PBEsol run on tetragonal SnRb2Cl4I2 (No. 139) finished: effective mass of electrons = 0.36 mₑ
r²SCAN run on cubic BAs, Li substituting for B, sublattice concentration 1/27 finished: unit-cell parameter a = 4.806 angstrom, average of the 4 shortest interatomic distances from the doping site = 2.222 angstrom, lattice volume change on a per-atom basis = 1.383 %
HSE06 run on trigonal MgCd2Se2Te (No. 156) finished: computed smallest valence-to-conduction band gap at the same k-point = 1.634 eV, hole eff. mass (directional harmonic avg.) = 0.377 mₑ, median photon energy of the optical transitions = 5.859 eV
r²SCAN run on Ca3CdS4 (P4/mmm) finished: effective mass of electrons = 0.36 mₑ
r²SCAN run on RuCuZnAl (Pmmm) finished: bulk elastic modulus = 177 GPa
PBEsol run on orthorhombic TiSr2O4 (No. 55) finished: frequency of the lowest Γ-point optical mode (negative values denote imaginary frequencies) = -278.7 1/cm, relative permittivity εr (electronic contribution, averaged over directions) = 4.726, directionally averaged long-wavelength refractive index = 2.174 [experiment: TiSr2O4 (I4/mmm): electronic permittivity = 4.5 (powder, infrared reflectivity fit)]
r²SCAN run on rhombohedral Sn7Se4Te3 (No. 160) finished: mass density = 6.188 g/cc, mean nearest-neighbor separation = 3.063 angstrom, unit-cell parameter a = 4.366 angstrom, c = 74.58 angstrom, mean Sn-site bond distance (CN = 6) = 3.085 angstrom
r2SCAN+rVV10 run on monoclinic BaC2O4·2H2O (No. 14) finished: ΔE_hull = 29 meV/atom, atomisation energy per atom = 4.97 eV/atom, mass density = 3.17 g/cc
r2SCAN+rVV10 run on tetragonal Sn2AlGe2 (No. 82) finished: mass density = 4.91 g/cc, energy above the lowest-energy combination of other phases = 122 meV/atom, atomisation energy per atom = 3.64 eV/atom, DOS at EF = 0.42 per eV per atom
r²SCAN run on ZrPdSb (Pnma), (210) surface finished: workfunction = 4.16 eV
r2SCAN+U run on Y2MoTiO7 (I41/a), random alloy finished: ΔHf = -3.31 eV/atom
r²SCAN run on monoclinic ZrPbO3 (No. 8) finished: modulus of hydrostatic compression = 117 GPa [experiment: ZrPbO3 (orthorhombic (I), Pbam): bulk modulus = 154 GPa (K0' fixed at 4, Birch-Murnaghan fit, X-ray diffraction)]
sX-LDA run on trigonal Mo3S2Te4 (No. 156), 4.5 GPa finished: computed energy band gap = 0.00 eV
r²SCAN run on orthorhombic PdMg3 (No. 63) finished: hyperbolic bandwidth = 0.00 eV, average imaginary part of the interband relative permittivity (800–2500 nm) = 37
HSE06+SOC run on B-Ta2O5, electron transport finished: absolute Seebeck coefficient S(T = 600 K) at doping level N = 1e+18 cm⁻³ = -792 μV K⁻¹, absolute Seebeck coefficient S(T = 600 K) at doping level N = 1e+19 cm⁻³ = -594 μV K⁻¹, absolute Seebeck coefficient S(T = 600 K) at doping level N = 1e+20 cm⁻³ = -395 μV K⁻¹, absolute Seebeck coefficient S(T = 600 K) at doping level N = 1e+21 cm⁻³ = -200 μV K⁻¹
r²SCAN run on tetragonal TiRh2Ge (No. 139) finished: 4p-projected electron count per Ge site in the occupied bands = 3.0, germanium 4p band centre (filled states only, Fermi level at zero) = -4.64 eV
r²SCAN run on alpha-Eu2GeS4 finished: single-crystal elastic constant C44 = 21.1 GPa, single-crystal elastic constant C55 = 27.3 GPa, single-crystal elastic constant C66 = 18.5 GPa, single-crystal elastic constant C15 = -11.1 GPa, single-crystal elastic constant C25 = 0.3 GPa, single-crystal elastic constant C35 = 3.0 GPa
r2SCAN+rVV10 run on rhombohedral AuY8As3Te4 (No. 166) finished: net spin moment with SOC = 0.67 μB per formula unit
r²SCAN run on tetragonal FeNbTa (No. 107) finished: volume = 15.9 Å3/atom
r²SCAN run on tetragonal In8AuMg2 (No. 123) finished: interband part of Im ε(ω) at a photon energy of 3 eV = 4.8, interband part of Im ε(ω) at a photon energy of 5 eV = 1.3
PBEsol run on cubic Cs2SiH6 (No. 225) finished: static εr = 6.4
MACE-MPA-0 (machine-learned potential) run on tetragonal Al5Ni4Ta (No. 123), +0.5% biaxial strain parallel to (001) finished: volume = 12.9 Å3/atom
derived from HSE06, and from the study of self-trapping (r2SCAN, with the carrier's self-interaction removed), with any spin-orbit correction run on tetragonal Sr2BaGeO5 (No. 140) finished: computed band gap (including any spin-orbit correction) minus the self-trapped hole level depth = 2.83 eV
r²SCAN run on Er2Ni21B6 (Fm-3m) finished: ΔHf = -0.34 eV/atom
r²SCAN run on Na3SnSi3O9F (C2/m) finished: m*_DOS (electrons) = 0.53 mₑ, effective density of states for electrons at T = 300 K = 9.6e+18 cm⁻³, energy of the next conduction band above the lowest one = 1.33 eV, valence-band hole effective mass = 7.0 mₑ, hole density-of-states effective mass = 6.9 mₑ, Nv at 300 K = 4.5e+20 cm⁻³
r²SCAN run on monoclinic Ga3Mn2Sc4C3 (No. 15) finished: plasma frequency = 2.16 eV, square root of the mean-square Fermi velocity = 3.87 ×10⁵ m/s, product of electrical resistivity ρ and carrier mean free path λ = 49.1 ×10⁻¹⁶ Ω m², minimum plasma frequency = 0.42 eV, largest principal plasma frequency = 2.67 eV, ρ × λ (best axis) = 34.0 ×10⁻¹⁶ Ω m²
r²SCAN run on hexagonal AuZr4C3 (No. 194) finished: net spin moment with SOC = 0.00 μB per formula unit
PBEsol run on tetragonal SnAlCo2 (No. 139) finished: ΔHf = -0.25 eV/atom
PBEsol run on Al2B2AsP3 (Pm) finished: Vickers hardness predicted by an empirical model = 10.70 GPa, polycrystalline longitudinal sound velocity = 8.022 km/s, speed of sound (shear waves, polycrystal) = 4.754 km/s, Debye temperature (elastic) = 620.5 K
AM05 run on TiAl3 (I4/mmm), Cd substituting for Ti (site 2 of 2), 25% Cd finished: density of states within about 0.4 eV of the Fermi energy = 0.481 states/eV per atom
r²SCAN run on Sr2CaPt4Ge3 (P-4m2) finished: hyperbolic bandwidth = 0.00 eV, average imaginary part of the interband relative permittivity (800–2500 nm) = 34
r2SCAN+rVV10 run on tetragonal AuZnTe2 (No. 122) finished: unscreened plasma energy of the conduction electrons = 3.58 eV, minimum Drude plasma frequency over polarization directions = 3.49 eV, energy of the lowest-lying plasmon = 1.87 eV, optical transparency window width ΔE above the plasmon = 0.00 eV, solar absorptance αs (opaque) = 57 %, visible light transmission (VLT) through a 10 nm film = 84 %